Calculations on body-centered cubic V with DFT (r2SCAN) yield a zero-point volume expansion of 0.37 % of volume, an equilibrium volume at 300 K of 13.38 Å³ per atom, a crystal density (300 K) of 6.32 g/cm³, a static bulk modulus of 192 GPa, a K(T = 0 K) of 190 GPa and a K(T = 300 K) of 187 GPa. In the lab, V (Im-3m) shows a volume of 13.89 Å³/atom (diffraction), a density of 6110 kg/m³ (bcc, 292 K) and a bulk modulus of 157 GPa (bcc, 298 K). With DFT (r2SCAN), we obtain for Hf5Te4 (I4/m) a zero-point volume expansion of 0.27 % of volume, an equilibrium volume at 300 K of 24.47 Å³ per atom, a crystal density (300 K) of 10.58 g/cm³, a static bulk modulus of 83 GPa, a K(T = 0 K) of 82 GPa and a K(T = 300 K) of 80 GPa. With DFT (r2SCAN), we obtain for nickelphosphide (Ni3P) a zero-point volume expansion of 0.61 % of volume, an equilibrium volume at 300 K of 10.77 Å³ per atom, a crystal density (300 K) of 7.98 g/cm³, a static bulk modulus of 220 GPa, a K(T = 0 K) of 214 GPa and a K(T = 300 K) of 208 GPa. Experimentally, Ni3P (I-4) has a volume of 10.98 Å³/atom (diffraction), a density of 7.7 g/cm³ (Fe3P type, 298 K) and a bulk modulus of 195 GPa (schreibersite, 298 K, isothermal, 3rd-order Birch-Murnaghan fit, powder and single-crystal data combined, synchrotron XRD compression).